First-principles data

Compound & Space group & Case & Method & Remark & Result & experiment \\
\hline
ScGaO3 & C2/c & - & r2SCAN & - & electron mass (normal to the bc plane) 0.46 m_e; electron mass (along b) 0.52 m_e; electron mass (along c) 0.77 m_e & - \\
Mg6AlGe & #123 & - & HSE12 & - & theoretical band gap 0.0 eV & - \\
CaLaSeS & #160 & - & r2SCAN+rVV10 & - & states at the Fermi level 0.41 per eV per atom & - \\
film of scheelite ZrGeO4(001) on orthorhombic BaBr2(100) & - & - & r2SCAN+rVV10 with HSE06 band edges & - & valence offset (film less substrate) -1.43 eV; conduction offset (film less substrate) -0.799 eV & - \\
C12H2AgBr2N4 & #2 & p-type carriers & HSE06 with spin–orbit coupling & - & highest power factor over relaxation time (300 K) 8.1 ×10¹⁰ W/(m K² s); highest power factor over relaxation time (600 K) 8.6 ×10¹⁰ W/(m K² s); highest power factor over relaxation time (900 K) 7.0 ×10¹⁰ W/(m K² s) & - \\
C4H6N2O3 & #19 & - & HSE06 & - & theoretical band gap 4.9 eV & - \\
Sr5ZnGa2 & #140 & - & r2SCAN & - & bulk modulus 24 GPa & - \\
BaIrCuAl5 & #44 & - & r2SCAN & - & elastic constant (C11) 156 GPa; elastic constant (C12) 51.5 GPa; elastic constant (C13) 21.9 GPa; elastic constant (C22) 174 GPa; elastic constant (C23) 44.7 GPa; elastic constant (C33) 114 GPa & - \\
MgLaAgSn2 & #119 & - & r2SCAN-L & - & formation energy -0.5 eV/atom & - \\
HfCuSn2 & P4/nmm & - & r2SCAN & - & volume 20 Å³/atom & - \\
Rb2VCl4Br2(100) surface & #139 & 10.6 Å slab & HISS & - & largest spin moment on one atom 1.021 μB & - \\
VAu & #129 & - & r2SCAN & - & lattice constant a 3.195 Å; lattice constant c 6.069 Å; density 13.29 g/cm³; mean distance to the nearest neighbour 2.669 Å; shortest distance from V to its first shell of neighbours 2.631 Å; longest distance from V to its first shell of neighbours 2.841 Å & - \\
Chinese purple & #142 & evaluated at temperature T = 300 K & r2SCAN & - & frequency below which heat is carried (50%) 119 cm-1; frequency below which heat is carried (90%) 394 cm-1 & - \\
Cs2AgMgF6 & #123 & - & HSE06 & - & theoretical least direct gap 1.90 eV & - \\
Sr3SiO & Pnma & - & r2SCAN with spin–orbit coupling & The undoped crystal's own electrons and holes change the coefficient by 10 μV/K or more up to 10¹⁸ per cm³ at 600 K and up to 10¹⁹ at 900 K, and the second set's often at heavier doping and lower temperature too. Those values hang on the gap, and on giving electrons and holes the same relaxation time. r2SCAN usually makes a gap too narrow. HSE06 gives these bands a gap of 0.71 eV & undoped conductivity over relaxation time (300 K) 7.5e-05 ×10¹⁸ per Ω m s; undoped conductivity over relaxation time (600 K) 0.033 ×10¹⁸ per Ω m s; undoped conductivity over relaxation time (900 K) 0.33 ×10¹⁸ per Ω m s & - \\
ScVB4 & #191 & - & LDA & - & volume 8 Å³/atom & - \\
Nb4W3Mo4 & C2/m & - & r2SCAN & - & formation energy -0.1 eV/atom & - \\
CeS2I2 & #12 & - & r2SCAN+rVV10 & - & band centre from the valence band top (filled shells, I 5p) -1.56 eV & - \\
Eu2Mn5Al12 & R-3m & - & r2SCAN & - & plasma frequency 1.89 eV; rms Fermi velocity 2.23 ×10⁵ m/s; resistivity times mean free path 35.0 ×10⁻¹⁶ Ω m²; lowest plasma frequency 1.81 eV; highest plasma frequency 2.05 eV; resistivity times mean free path along best axis 33.7 ×10⁻¹⁶ Ω m² & - \\
Hf2MoCo & #123 & - & r2SCAN & - & field gradient Vzz (Hf) 7.53 ×10²¹ V/m²; field gradient's asymmetry (Hf) 0.00; quadrupole coupling size (Hf) 614 MHz; highest NQR line (Hf) 132 MHz; field gradient Vzz (Mo) -5.78 ×10²¹ V/m²; field gradient's asymmetry (Mo) 0.00 & - \\
La2Te2S & Cmc21 & - & HSE06 with spin–orbit coupling & - & undoped conductivity over relaxation time (a, 900 K) 0.00034 ×10¹⁸ per Ω m s; undoped conductivity over relaxation time (b, 900 K) 0.00012 ×10¹⁸ per Ω m s; undoped conductivity over relaxation time (c, 900 K) 0.00016 ×10¹⁸ per Ω m s & - \\
cubic YbHg(100)/tetragonal NiSi3P4(100) & - & - & r2SCAN+rVV10 & - & shortest distance across 2.80 Å & - \\
La2Pd4Ga5 & #69 & - & r2SCAN & - & electrons per atom (filled shells, Ga 4s) 1.1; band centre from the Fermi level (filled shells, Ga 4s) -6.75 eV; electrons per atom (filled shells, Ga 4p) 2.1; band centre from the Fermi level (filled shells, Ga 4p) -3.11 eV & - \\
C9H6FNO3S & #2 & - & r2SCAN+D3(BJ)-ATM & - & volume 11 Å³/atom & volume 11.53 Å³/atom (298 K, diffraction) \\
high-pressure clinoenstatite (magnesium metasilicate) & #15 & p-type carriers & r2SCAN with spin–orbit coupling & - & Seebeck coefficient at 300 K (doping 1e+18 per cm³) 708 μV/K; Seebeck coefficient at 300 K (doping 1e+19 per cm³) 510 μV/K; Seebeck coefficient at 300 K (doping 1e+20 per cm³) 315 μV/K; Seebeck coefficient at 300 K (doping 1e+21 per cm³) 140 μV/K & - \\
CdGaBO4(121) surface & #62 & - & r2SCAN & - & surface energy 1.1 J/m2 & - \\
In2S3 & R-3 & at 300 K & r2SCAN & - & lattice thermal conductivity (a) 2.3 W/(m K); lattice thermal conductivity (b) 2.3 W/(m K); lattice thermal conductivity (c) 1.8 W/(m K) & - \\
Ti3VGe2C2 & #156 & - & r2SCAN & - & log moment slope with log volume 3.93; hydrostatic bulk modulus 171 GPa & - \\
InGaSe3 & #12 & - & r2SCAN+rVV10 & - & volume 26 Å³/atom & - \\
antimony telluride iodide & #62 & - & r2SCAN+D4 & - & volume 36 Å³/atom & SbTeI (C2/m): volume 34.63 Å³/atom (diffraction) \\
Hf2N2S & #164 & - & r2SCAN & - & field gradient Vzz (Hf) 13.5 ×10²¹ V/m²; field gradient's asymmetry (Hf) 0.00; quadrupole coupling size (Hf) 1096 MHz; highest NQR line (Hf) 235 MHz; field gradient Vzz (N) -0.67 ×10²¹ V/m²; field gradient's asymmetry (N) 0.00 & - \\
chalcopyrite magnesium germanium diarsenide & - & germanium-on-magnesium antisite defect (Ge_Mg) & r2SCAN with HSE06 band edges & - & unpaired electrons (charge +2) 0.00; unpaired electrons (charge +1) 1; unpaired electrons (charge 0) 0.00 & - \\